cuprite Cu2O, sodium dopant on a copper site paired with a zinc dopant on a copper site by r2SCAN meta-GGA → lowest energy found relative to the nearest-neighbour configuration for defects 4.25 Å apart in charge state +1 0.05 eV
AuInS2 (Pccm) by r2SCAN+rVV10 → m*e (∥ layers) 0.25 m_e, electron density-of-states effective mass 0.39 m_e, effective density of states at the conduction band edge at 300 K 6.1e+18 cm⁻³, energy difference between the first and second conduction bands 0.23 eV, effective mass of holes 0.53 m_e, hole effective mass parallel to the layers 0.53 m_e
Sc4Co5RhSn4 (Pm) by PET-OMat-S (machine-learned potential) → Hill-averaged shear modulus GH 61.20 GPa, polycrystalline Young's modulus (Hill) 157.0 GPa, Γ-point frequency of the computational cell's topmost phonon branch 263.0 1/cm, formation energy referenced to the R3m phases of Sc2Rh3Sn2 and Sc2Co3Sn2 3.504 meV/atom, Hill-averaged Poisson ratio 0.282, vL (polycrystal) 5.239 km/s
ordered Sn0.5Ge0.5N (Ima2) by HSE06 hybrid DFT → effective mass of electrons 0.26 m_e
Ba2Ta2O7 (C2/m), holes by r2SCAN + spin-orbit coupling → maximum S²σ/τ at 300 K 9.9 ×10¹⁰ W/(m K² s), maximum S²σ/τ at 600 K 13 ×10¹⁰ W/(m K² s), maximum S²σ/τ at 900 K 12 ×10¹⁰ W/(m K² s)
junction between Al0.1875Ga0.8125N and AlN on a (0001) AlN substrate by HSE06 + spin-orbit coupling → conduction band offset of the second layer with respect to the first layer 1.22 eV, calculated band gap of the first layer 3.69 eV, calculated band gap of the second layer 5.64 eV
Hf3Zr3RhBi2 (P-62m) by r2SCAN meta-GGA → D(EF) with spin-orbit interaction 0.61 per eV per atom
LiC5H3O2N4·2H2O (P1) by r2SCAN and r2SCAN+rVV10 (remark: signs depend on the cell's orientation) → r23 Pockels coefficient 0.36 pm/V, r52 Pockels coefficient 0.32 pm/V, r21 Pockels coefficient 0.29 pm/V, r31 Pockels coefficient -0.25 pm/V, r42 Pockels coefficient -0.25 pm/V, r13 Pockels coefficient -0.02 pm/V
Y2Pd2Bi (P4/mbm) by r2SCAN meta-GGA → NN Pd–Pd separation 2.75 Å, minimum Y–Pd interatomic distance 2.93 Å, minimum Pd–Bi interatomic distance 3.10 Å
ReAl15C8 (P3m1) by r2SCAN meta-GGA (remark: the magnetic order is undecided) → net magnetization 0.04 μB/atom
CaRuPtGe2 (I-4m2) by r2SCAN meta-GGA → bulk modulus 118 GPa
LiAgIn2S4 (I-4) by HSE06 hybrid DFT → calculated band gap Eg 2.40 eV
Hf4CuN2 (Cmcm) by r2SCAN meta-GGA → interband ε2 averaged over 800–2500 nm 26
AgIn3As2Te2 (P-4m2) by DFT (PBEsol) → Hill-averaged shear modulus GH 18.42 GPa, polycrystalline Young's modulus (Hill) 49.19 GPa, elastic tensor component C11 77.78 GPa, elastic tensor component C12 29.43 GPa, elastic tensor component C13 41.62 GPa, elastic tensor component C33 67.03 GPa
Ba26MgO27 (R3m) by r2SCAN0 → formation enthalpy -2.73 eV/atom
UCo2Ge2 (I4/mmm), +0.8% biaxial strain in the (001) plane by r2SCAN meta-GGA (remark: doubtful) → atomic volume 16.1 Å³/atom [measured: unstrained UCo2Ge2 (I4/mmm): volume = 15.81 Å³/atom (diffraction)]